1. LaRhTe (P6$_3$/mmc): DFT (r2SCAN) net magnetic moment μ 0.00 μB/atom
2. SrTa$_2$V$_2$O$_{11}$ (Cm): DD-r2SCANH with spin-orbit coupling smallest vertical gap relative to the band gap E$_g$, both from DD-r2SCANH 0.00 eV
3. Zn$_2$CoSbO$_6$ (R3): r2SCAN+U mass per unit volume 6.59 g/cm3
4. NaLi$_2$Sc$_3$F$_{12}$ (P3): DFT (r2SCAN) mass per unit volume 3.74 g/cm3, atomisation energy per atom 5.33 eV per atom
5. HfSiC$_2$ (P$\bar{4}$m2), biaxial ε$_∥$ = -0.75%, (001) plane: DFT-PBEsol elastic constant C$_{44}$ 12.87 GPa, E$_{strain}$ 1.318 meV atom⁻¹, average in-plane stress (σ$_{xx}$ + σ$_{yy}$)/2 (tensile > 0) -2.110 GPa, polycrystalline Poisson's ratio ν (Hill average) 0.412
6. La$_2$Ni$_5$C$_3$ (P4/mbm): DFT-PBE mass per unit volume 7.19 g/cm3, energy relative to the most stable decomposition products -48 meV atom⁻¹, atomisation energy per atom 5.88 eV per atom, Fermi-level density of states 0.29 per eV per atom
7. PbGeSeTe (R3m): hybrid DFT (HSE06) calculated lowest direct band-gap energy E$_{dir}$ 0.797 eV
8. NaSr$_2$Pt$_2$ (Immm): DFT (r2SCAN) average volume per atom 25.9 A^3/atom
9. O3-NaRhO$_2$: PET-OMAD-S (machine-learned potential) elastic constant C$_{44}$ 59.70 GPa, polycrystalline Poisson's ratio ν (Hill average) 0.269, polycrystalline longitudinal sound velocity 5.928 km s⁻¹, speed of sound (shear waves, polycrystal) 3.330 km s⁻¹, Θ$_D$ (elastic) 500.0 K
10. YAuGe (P$\bar{6}$m2): BEEF-vdW calculated E$_{gap}$ 0.00 eV; vs measured: YAuGe (P63mc): band gap 0 eV (a metal, no gap)
11. Zn$_{16}$PoS$_{15}$(110) surface (I$\bar{4}$3m): DFT (r2SCAN) E$_{surf}$ 0.46 J/m^2
12. Na$_2$LiTaO$_4$ (P2/c): DFT-PBE mass per unit volume 5.40 g/cm3, energy relative to the most stable decomposition products -48 meV atom⁻¹, atomisation energy per atom 5.40 eV per atom
13. MoSi2P4 (P63/mmc): hybrid DFT (HSE06) calculated direct gap E$_g$^dir 1.19 eV
14. SnAs$_3$ (R$\bar{3}$m): DFT (r2SCAN) net magnetic moment μ 0.00 μB/atom
15. CaMg$_2$As$_2$ (P$\bar{3}$m1), neutral As vacancy (VAs), 30-atom supercell, elemental reference states: PET-OMat-S (machine-learned potential) formation energy E$_f$ 3.14 eV
16. ordered Hf$_{0.5}$Zr$_{0.5}$S$_2$ (P$\bar{3}$m1): DFT (LDA) effective mass of electrons 0.55 m_e
17. indium(III) phosphide (InP), uniaxially strained by -1.5% along [111]: hybrid DFT (HSE06) calculated lowest direct band-gap energy E$_{dir}$ 1.280 eV; vs measured: unstrained InP (sphalerite, F-43m): band gap 1.35 eV (at Γ)
18. MnCoGeSi (P21): DFT (r2SCAN) mass per unit volume 7.39 g/cm3, atomisation energy per atom 4.28 eV per atom, Fermi-level density of states 0.41 per eV per atom
19. SrMgSn$_2$O$_6$ (R3): hybrid DFT (HSE06) net magnetic moment μ 0.00 μB/atom
20. FeBe$_3$ (P$\bar{4}$m2), double counting: fixed, kelvin: 600: PBEsol+DMFT at 600 K with a fixed double counting, paramagnetic DMFT-calculated electronic gap of the paramagnet 0.0 eV, effective mass enhancement from dynamical mean-field theory 2.0, DMFT electronic specific heat coefficient per formula unit 15.5 mJ/(mol K²), largest PM-state long-lived site magnetic moment along one axis calculated with DMFT 0.8 μ_B, maximum root-mean-square z component of the instantaneous local moment in DMFT 1.85 μ_B
21. YHfSbO$_6$ (P312): DFT (r2SCAN) bulk modulus K 156 GPa
22. ilmenite magnesium metatitanate: DFT (r2SCAN) clamped-ion permittivity ε$_∞$ computed with the r2SCAN functional 4.38
23. Rb$_2$ReCl$_6$ (Fm$\bar{3}$m): r2SCAN+rVV10 average volume per atom 26.8 A^3/atom
24. Bi2ClF5 (Cm): optB86b-vdW heat of formation -2.25 eV per atom